{"formula": "RbZn₄(BO₃)₃", "sg": "P2/c, no. 13", "xc": "r2SCAN meta-GGA", "single-crystal elastic constant C11 [GPa]": 79.1, "single-crystal elastic constant C12 [GPa]": 44.4, "single-crystal elastic constant C13 [GPa]": 59.6, "single-crystal elastic constant C22 [GPa]": 159, "single-crystal elastic constant C23 [GPa]": 50.6, "single-crystal elastic constant C33 [GPa]": 91.4}
{"formula": "ScAsSe", "sg": "I4/mmm, no. 139", "xc": "r2SCAN meta-GGA", "real part ε_1 of the complex permittivity for 633 nm light": 5.6, "imaginary part of the dielectric constant at a wavelength of 633 nm": 10}
{"formula": "zincblende Ge₀.₅Si₀.₅", "sg": "F-43m, no. 216", "case": "start: r²SCAN, carriers: holes", "xc": "G₀W₀@r2SCAN, with spin-orbit coupling where it matters, at 300 K", "hole DOS effective mass (G0W0) [m_e]": 0.56}
{"formula": "Ba₂LuRuO₆", "sg": "Fm-3m, no. 225", "case": "at T = 600 K", "xc": "r2SCAN meta-GGA", "upper cut-off frequency enclosing 50% of the integrated spectral thermal conductivity κ(ω) for 100 nm grains [cm-1]": 97, "upper cut-off frequency enclosing 90% of the integrated spectral thermal conductivity κ(ω) for 100 nm grains [cm-1]": 221}
{"formula": "CaLaFeWO₆", "sg": "Pc, no. 7", "xc": "r2SCAN+U", "crystallographic density D_x [g/cm^3]": 6.84, "decomposition energy (negative if stable) [meV per atom]": 48}
{"formula": "CeRhAs", "sg": "Pnma, no. 62", "xc": "HSE06+D3", "magnetic moment per atom [μB per atom]": 0.00}
{"formula": "rutile ZnF2", "sg": "P42/mnm", "case": "interstitial Cu", "xc": "r2SCAN with HSE06 band edges", "ZPL of the conduction-band-to-defect transition (initial charge state +2) [eV]": 3.18, "lattice relaxation energy for electron capture by the +2 charge state [eV]": 1.89, "mean phonon energy E_ph for capture of an electron by the +2 charge state [meV]": 43, "Huang–Rhys factor S (lower bound, electron capture, q = +2)": 44.2, "classical activation energy for non-radiative electron capture by a centre of charge +2 [eV]": 0.22, "emission maximum assuming radiative electron capture by a center of charge +2 [eV]": 1.29}
{"formula": "AcAgOSe", "sg": "P4/nmm", "case": "+1% biaxial strain in the (110) plane", "xc": "r2SCAN+D3(BJ)", "calculated energy gap [eV]": 1.49}
{"formula": "BaAu₂SnS₄", "sg": "C222₁, no. 20", "case": "at T = 300 K", "xc": "r2SCAN+rVV10", "median heat-carrier speed in the most thermally conductive direction [km/s]": 1.1, "median phonon lifetime (heat-carrying modes, κ_max direction) [ps]": 14}
{"formula": "TlSbF₄", "sg": "C2, no. 5", "xc": "HISS", "wavenumber of the lowest-lying optical phonon at the Brillouin zone centre (negative if imaginary) [cm-1]": 39.58}
{"formula": "Zr₆RhGa", "sg": "R-3, no. 148", "xc": "r2SCAN meta-GGA", "imaginary part of the interband dielectric function at 3 eV": 13, "imaginary part of the interband dielectric function at 5 eV": 8.0}
{"formula": "wurtzite CdO", "case": "ε_biax = +4.5% in the (10-10) plane", "xc": "DFT (PBEsol)", "average volume per atom [Å^3/atom]": 16.6, "experiment": "unstrained CdO (Fm-3m): volume = 12.94 Å³/atom (diffraction)"}
{"formula": "Ti2RuPd", "sg": "P4/mmm", "xc": "r2SCAN meta-GGA", "Ti 3d PDOS per atom integrated over occupied states": 2.8, "barycentre of the filled part of the Ti 3d band referenced to the Fermi energy [eV]": -2.58, "Ru 4d PDOS per atom integrated over occupied states": 7.4, "barycentre of the filled part of the Ru 4d band referenced to the Fermi energy [eV]": -3.28, "Pd 4d PDOS per atom integrated over occupied states": 9.2, "barycentre of the filled part of the Pd 4d band referenced to the Fermi energy [eV]": -4.07}
{"formula": "TlTiHF₆", "sg": "P1, no. 1", "xc": "r2SCAN meta-GGA", "effective hole mass m_h parallel to [111] [m_e]": 1.4, "m*_h (21° off [1−1−1]) [m_e]": 1.8, "m*_h (2° off [01−1]) [m_e]": 7.8}
{"formula": "Ta₆MoW₄Ni", "sg": "Imm2, no. 44", "xc": "DFT (PBEsol)", "calculated energy gap [eV]": 0.00}
{"formula": "V₆AlAs", "sg": "Pm-3, no. 200", "xc": "r2SCAN meta-GGA", "Weiss temperature [K]": 18}